Simulation summary

AlB2-type YSi₂ (112̄0)/fluorite-type HgF₂ (111) stack | r²SCAN+rVV10 (remark: this method failed a lab check: work of separation) | work of separation W_sep 1.93 J m-2
cubic antiperovskite Sr₃PbO | r²SCAN+rVV10 | interband part of Im ε(ω) at a photon energy of 3 eV 12 | interband part of Im ε(ω) at a photon energy of 5 eV 4.3
Y₂Te₅O₁₃ [P1̄] | r²SCAN+rVV10 | √⟨u²⟩ per Cartesian component for Y at 298 K 0.080 angstrom | √⟨u²⟩ per Cartesian component for Te at 298 K 0.084 angstrom | √⟨u²⟩ per Cartesian component for O at 298 K 0.110 angstrom
La3Si6N11 [P4bm], N 1s core level, reference: TiN, in space group 225 | DFT-r2SCAN | EB referred to the valence-band maximum (VBM) 395.52 eV | core-level shift -1.65 eV | core-level shift in the initial-state approximation -2.93 eV | final-state contribution to the core-level shift 1.28 eV
SnGeSTe [Pm], sheet, 2 layers | rVV10 | cleavage energy 0.62 J m-2
K₃AlAs₂ [P1̄], substitutional barium on the potassium site (Ba_{K}), most favourable growth environment for this defect, position 2i, (x, y, z) = (0.46, 0.42, 0.31) | r²SCAN+rVV10 with HSE06 band edges | formation energy at the VBM for charge state +1 -0.53 eV
HfAu₂ [I4/mmm] | DFT-r2SCAN | Hf-projected mean phonon frequency 112 cm^-1 | Au-projected mean phonon frequency 95 cm^-1
Ra₂Sr₂Sb₂O [I4/mmm] | r²SCAN+rVV10 | electron effective mass 0.25 m0
Ra₃Ni₂H₁₂ [P3̄m1] | DFT-r2SCAN | 3d orbital population per Ni atom (occupied states) 8.7 | occupied Ni 3d band centre relative to EF -4.01 eV | 1s orbital population per H atom (occupied states) 1.4 | occupied H 1s band centre relative to EF -4.87 eV
HgGa₂SiAs₄ [I4̄] | DFT-r2SCAN | calculated energy band gap 0.24 eV
Ag6W3O8(TeO3)4 [C2/c], Sb on Te's site, site 8f at 0.23 0.37 0.65, in equilibrium with the phases into which the crystal would decompose | r²SCAN with HSE06 band edges (remark: further charges may be stable) | formation energy at the VBM for charge state 0 1.77 eV | formation energy at the VBM for charge state -1 2.69 eV
rock-salt RbCl [Fm-3m] | r²SCANh | optical permittivity ε_opt 2.21; vs experiment: electronic permittivity = 2.19 (NaCl structure, square of refractive index)
LaFe₂Ge₂(001) surface [I4/mmm], top layer half a layer of La, then Ge | DFT-r2SCAN | γ_surf 1.33 J m-2
WSi₂/Si (110) interface, with interfacial Be | DFT-r2SCAN | interfacial energy 1.60 J m-2
SrHgO2 [P63/mmc] | MACE-MPA-0 (machine-learned potential) | enthalpy of formation -1.83 eV/atom
C₇H₃F₂As [P2₁/m] | r²SCAN+D3(BJ) | volume per atom 13.3 Å³/atom
melt-quenched amorphous 80.2In₂O₃·19.8HfO₂ | r²SCAN+rVV10 (remark: a learned potential made the glass) | phonon heat capacity Cv(500 K) in the harmonic approximation 0.397 J/(g K) | phonon heat capacity Cv(600 K) in the harmonic approximation 0.407 J/(g K)
ordered MnAl₀.₅In₀.₂₅Ga₀.₂₅ [P4/mmm], superlattice with 2/2 periodicity | PBEsol+DMFT | calculated energy band gap 0.00 eV
YSc₂Rh₄Zn [R3̄m] | DFT-r2SCAN | DOS at the Fermi level 0.27 per eV per atom
ordered Mg₀.₂₅Cd₀.₅Zn₀.₂₅O [C2/m], substitutional mercury on the cadmium site (Hg_{Cd}), 1 of 8 replaced | DFT-r2SCAN | a 10.70 angstrom | cell parameter along the b axis 3.151 angstrom | lattice parameter c 5.458 angstrom | mean dopant-site bond length (CN = 6) 2.394 angstrom | change in cell volume per atom 0.745 %
FeCo₆Ge(0001) surface [P6̄m2] | DFT-r2SCAN | γ_surf 1.76 J m-2
CsIn₂Sn₂Cl₇ [Imm2] | r²SCAN+rVV10 | energy above hull (E_hull) 104 meV per atom | crystal binding energy relative to isolated atoms 3.15 eV/atom | density 3.57 g cm⁻³ | formation energy per atom including spin-orbit coupling -1.293 eV/atom
Al₃B₃N₃SbP₂ [P31m], (0001) biaxial strain, ε = +0.75% | DFT-r2SCAN | volume per atom 12.5 Å³/atom
BaZr₂F₁₀ [C2/c] | DFT-r2SCAN | shear modulus of elasticity 15.7 GPa | E-modulus 41.6 GPa | Poisson coefficient 0.32 | density 4.24 g cm⁻³ | bulk modulus (K) 38.3 GPa | A^U 3.6; vs experiment: BaZr2F10 (β): density = 4.35 g/cm³
Sr5Ga6O14 [P21/c], at 300 K | DFT-r2SCAN | 3rd-order/2nd-order force ratio in percent for thermal displacements with classical statistics 17 | percentage share of four-phonon interactions in the scattering of heat-conducting phonons 13 | percentage contribution of tunneling to thermal conductivity 39
TiWFe₄Al₂ [P4/mmm] | DFT-r2SCAN | volume per atom 12.1 Å³/atom
Ti₅Al₂C₂N [R3̄m] | DFT-r2SCAN | 2p orbital population per N atom (occupied states) 4.1 | occupied N 2p band centre relative to EF -5.58 eV
RbCO₃ [C2/c] | DFT-HSE06 | calculated energy band gap 6.81 eV
I-copper tungsten sulfide, tungsten-on-sulfur antisite defect (W_{S}), under the most favorable growth conditions for the defect | r²SCAN+rVV10 with HSE06 band edges (remark: further charges may be stable) | formation energy at the VBM for charge state +2 5.89 eV | formation energy at the VBM for charge state +1 6.49 eV | formation energy at the VBM for charge state 0 7.57 eV | formation energy at the VBM for charge state -1 9.30 eV
CaCu₂O₄ [I4₁/a], neutral calcium vacancy (V_{Ca}), Ca-rich regime | DFT-r2SCAN | formation energy without structural relaxation 11.15 eV | ΔM_tot 2 μ_B
ZnCuMo₂O₈ [P1̄], at 8 GPa | DFT-HSE06 | magnetization M 0.08 μ_B/atom
rhombohedral lanthanum aluminate | DFT-HSE06 | calculated smallest direct gap 5.37 eV | calculated band-gap energy (incl. SOC) 5.31 eV; vs experiment: band gap = 5.6 eV (perovskite), band gap = 5.6 eV (single crystal, optical measurement)